Calculated properties

FeCo4Mn [#191]; HISS; computed band gap 0.0 eV
Pd2Cu3Zn3 [#47]; r2SCAN meta-GGA; volume 13 Å^3/atom
CH2ClHgN5 [#14]; r2SCAN+rVV10; computed band gap 3.0 eV
HfPdAgZn [#216]; r2SCAN meta-GGA; dip position in the reflection spectrum 550 nm; reflectivity at the dip wavelength 31 %
Ga3Al2As2Sb3 [I-4m2], (100) surface, 4.2 Å film; HSE06 hybrid DFT (remark: doubtful: the cells may differ in a second way, such as a distortion that only some of them made, so their differences needn't come from the stated change); computed direct band gap 1.641 eV
Sr2In5Ga3 [P-4m2]; r2SCAN meta-GGA; imaginary dielectric function ε2 (interband only) at 0.5 eV 62; imaginary dielectric function ε2 (interband only) at 0.75 eV 31; imaginary dielectric function ε2 (interband only) at 1 eV 26; imaginary dielectric function ε2 (interband only) at 1.25 eV 26; imaginary dielectric function ε2 (interband only) at 1.5 eV 32; imaginary dielectric function ε2 (interband only) at 2 eV 26
I41/a BaWO4(001) on P21/c Ca3WO6(001); r2SCAN+rVV10; ideal work of separation (W_sep) 1.42 J m⁻²; closest atomic contact across the interface 2.09 angstrom; dipole-induced potential shift at the interface 1.77 eV
Sr2AuZn3 [Fmmm], Ga substituting for Zn (site 2 of 2), 1 in 18; r2SCAN meta-GGA; density of states within about 0.4 eV of the Fermi energy 0.580 states/eV per atom
SrVOSe2 [#12]; r2SCAN meta-GGA; volume 20 Å^3/atom
diamond-cubic Si, diffusion of the O_Si-V_Si complex, net charge 0, unpaired electrons: 2; r2SCAN meta-GGA (remark: If the spin changes on the way, to 0 unpaired electrons, the barrier in r2SCAN could be as low as 1.97 eV; If the spin changes on the way, to 0 unpaired electrons, the barrier in HSE06 could be as low as 2.16 eV; In r2SCAN, in the smaller cell, this record's own spin lies at only 1.89 eV at the highest saddle of the path with 0 unpaired electrons; this method missed its lab check); ΔEm for three-dimensional migration 2.25 eV
monoclinic MnGeO3, (010) slab, terminated by 2 O over Mn, from the bulk band edges; HSE06 hybrid DFT; surface EA 3.7 eV
Sc6In2O [#225], dilute Co impurity; r2SCAN meta-GGA (remark: it replaces In); ΔH_sol at saturation 0.88 eV; change in volume on solute incorporation -9.6 Å³ per solute atom; magnetic moment m of the solute -1.9 μB
Ba3Te2Se [Immm]; r2SCAN+rVV10; mean Bader atomic volume of barium 29.4 Å3; mean Bader atomic volume of tellurium 54.9 Å3; mean Bader atomic volume of selenium 46.5 Å3
V4Rh5Sb5 [I-4]; r2SCAN meta-GGA; in-plane (ab) electron effective mass 1.9 mₑ; electron effective mass along [001] 0.73 mₑ
InWO4 [#2]; DFT (PBEsol); B0 175 GPa
Rh2Sn3S3 [#148]; r2SCAN meta-GGA; hole effective mass in the ab plane 0.26 mₑ; m*h,∥c 0.24 mₑ
Sc2Sb [I4/mmm]; r2SCAN meta-GGA; ħω_p 2.83 eV; vF,rms 2.89 ×10⁵ m/s; ρ·λ 18.8 ×10⁻¹⁶ Ω m²; lowest free-carrier plasma energy 2.40 eV; maximum Drude plasma frequency 3.03 eV; ρλ along the most favorable axis 16.3 ×10⁻¹⁶ Ω m²
Y2SnSe4 [#12], hole-type charge carriers; r2SCAN with spin–orbit coupling (remark: The undoped crystal's own electrons and holes change the coefficient by 10 μV/K or more up to 10¹⁸ per cm³ at 900 K, and the second set's often at heavier doping and lower temperature too. Those values hang on the gap, and on giving electrons and holes the same relaxation time. r2SCAN usually makes a gap too narrow. HSE06 gives these bands a gap of 1.20 eV); thermopower at 600 K for a doping level of 1e+18 cm⁻³ 529 μV K⁻¹; thermopower at 600 K for a doping level of 1e+19 cm⁻³ 333 μV K⁻¹; thermopower at 600 K for a doping level of 1e+20 cm⁻³ 155 μV K⁻¹; thermopower at 600 K for a doping level of 1e+21 cm⁻³ 53 μV K⁻¹
Nb2Mn3Al [#194]; r2SCAN meta-GGA (remark: metallic, and in good metals electrons carry most of the heat); B/G ratio 1.09; vl 5.97 km/s; vt 3.84 km/s; Debye velocity 4.21 km/s; Debye temperature TD 511 K; κph,min 1.3 W/m·K
BaCdPH [#166]; r2SCAN meta-GGA; energy above the convex hull 0.0 meV atom⁻¹; cohesive energy (E_coh) 2.97 eV atom⁻¹; theoretical density 5.02 g cm⁻³
CdI2-type SiS2 [P-3m1], -1% uniaxial strain along [11-20]; HSE06+D3; lattice parameter along the a axis 3.254 angstrom; c-axis lattice parameter 5.976 angstrom; theoretical density 2.811 g cm⁻³; mean NN distance 2.278 angstrom; shortest bond length from S to its first coordination sphere 2.278 angstrom; maximum distance from S to its first-shell neighbors 2.294 angstrom [observed: unstrained SiS2 (orthorhombic, Ibam): density = 2.04 g/cm³]
SiSe2 [#14], under uniaxial strain of -1% in the [010] direction; r2SCAN meta-GGA; volume 27 Å^3/atom [observed: unstrained SiSe2 (Ibam): volume = 28.25 Å³/atom (diffraction)]
CaTaSbO6 [P-31c]; r2SCAN meta-GGA; mean Ca on-site force constant 97 N/m; mean Ta on-site force constant 495 N/m; mean Sb on-site force constant 603 N/m; mean O on-site force constant 230 N/m
SrSnV2O8 [#15], Mo_V center; r2SCAN with HSE06 band edges; zero-phonon line (ZPL) for hole capture at q = 0 4.05 eV; Franck–Condon relaxation energy on hole trapping by the 0 charge state 0.67 eV; ⟨ħω⟩ (h⁺ capture, initial q = 0) 86 meV; lower limit of the Huang-Rhys parameter for hole capture at q = 0 7.8; classical energy barrier for hole capture by multiphonon emission at charge 0 4.23 eV; vertical emission energy for radiative hole capture by the 0 state 3.37 eV
Ba3Sr2Ca2In4 [#164]; r2SCAN meta-GGA; volume 40 Å^3/atom
Sr2InPuO6 [P21/c]; r2SCAN shifted to the HSE06 gap; long-wavelength index of refraction 2.01; high-frequency dielectric constant ε∞ 4.05; refractive index at 589 nm 2.07; long-wavelength Δn 0.023; Δn(589 nm) 0.028; Abbe number 24
BaAgTeF [#129]; r2SCAN with the gap of HSE06, with independent particles; maximum refractive index over all polarization directions at a wavelength of 633 nm 2.64
Mg8NiCu2 [#12]; r2SCAN meta-GGA; g(EF) 0.36 per eV per atom
Sr3Al2NpO9 [#164]; r2SCAN shifted to the HSE06 gap; long-wavelength index of refraction 2.04; high-frequency dielectric constant ε∞ 4.16; refractive index at 589 nm 2.11; long-wavelength Δn 0.050; Δn(589 nm) 0.061; Abbe number 18
CaCuAs [#187]; DFT-LDA; formation energy -0.8 eV atom⁻¹
PdCrTiO6 [#102]; Boltzmann equation in r2SCAN; fractional contribution of intermode tunnelling to κph at T = 300 K from the phonon Boltzmann equation in r2SCAN 13.09 %; r2SCAN BTE mode-averaged phonon linewidth normalized by frequency at 300 K 2.88 %
BaCu2S2 [#70]; r2SCAN meta-GGA; hole effective mass along a 0.45 mₑ; m*h,∥c 1.5 mₑ; mh* along b 3.4 mₑ